| Compound | Symmetry | Case | Functional | Remark | Result | expt. |
|---|---|---|---|---|---|---|
| crystalline Ti₃VN₄ in contact with amorphous HfO₂, with 7 interfacial O atoms per nm² | - | - | r²SCAN with HSE06 band edges | a learned potential made the glass; doubtful | barrier height Φ_Bp 2.387 eV | - |
| PtV₆Si | Pm3̄ | - | r²SCAN | - | nearest-neighbour V–V distance 2.34 Å; shortest V–Si bond length 2.64 Å; shortest V–Pt bond length 2.65 Å | - |
| ZrSrO₃ | P4/mbm | - | r²SCAN | - | formation energy -3.58 eV atom⁻¹ | ZrSrO3 (Pnma): formation enthalpy = -1767.3 kJ/mol (298 K) |
| Ta₂TiSi₂C₅ | P3m1 | - | HSE06 | - | lowest ω_opt(Γ) (< 0 if imaginary) 54.51 cm⁻¹ | - |
| Ir₄La₂LiGe₃ | P4̄m2 | - | r²SCAN | - | electric field gradient V_zz at Li 0.05 ×10²¹ V/m²; EFG asymmetry (Li) 0.00; modulus of the lithium nuclear quadrupole coupling e²Qq/h 0.046 MHz; highest zero-field quadrupole resonance frequency of the Li nuclei 0.023 MHz; electric field gradient V_zz at La -7.14 ×10²¹ V/m² | - |
| InMg₂SbN₄ | Pmn2₁ | substitutional Li impurity at the Mg site (LiMg) | HSE06 | - | (-/0) level relative to the valence band maximum 0.77 eV; (-/0) level's depth below the conduction band minimum 1.47 eV | - |
| NiIrScY | F4̄3m | - | HSE12s | - | electronic density of states near the Fermi level (within about 0.4 eV) 0.435 states/eV per atom | - |
| Ac2(CN2)S2 | C2/m | - | r²SCAN shifted to the HSE06 gap | - | b-axis refractive index at 589 nm 2.12; refractive index at 22° from [001] at a wavelength of 589 nm 2.15; real part of the refractive index at 589 nm with the electric field 14° off the a axis 2.43 | - |
| spinel Fe₂CdO₄ | - | - | AM05 | - | computed direct band gap 0.41 eV | Fe2CdO4 (alloy, Fd-3m): smallest direct gap = 2.1 eV (film, 130 nm, optical absorption) |
| Ga₂Ni₄ZrY | P6̄m2 | - | r²SCAN | - | yttrium 4d occupation number per atom 2.1; centre of gravity of the occupied Y 4d states with respect to the Fermi energy -2.33 eV; zirconium 4d occupation number per atom 3.1; centre of gravity of the occupied Zr 4d states with respect to the Fermi energy -2.54 eV; nickel 3d occupation number per atom 8.9; centre of gravity of the occupied Ni 3d states with respect to the Fermi energy -1.99 eV | - |
| Ti₂Pd/4H-SiC(0001̄) Schottky contact | - | - | r²SCAN | - | specific interface energy γ_i 1.25 J m⁻² | - |
| VKO₃ | Pbcm | - | HSEsol | - | computed direct band gap 4.82 eV | band gap = 3.1 eV (powder, 295 K, diffuse reflectance) |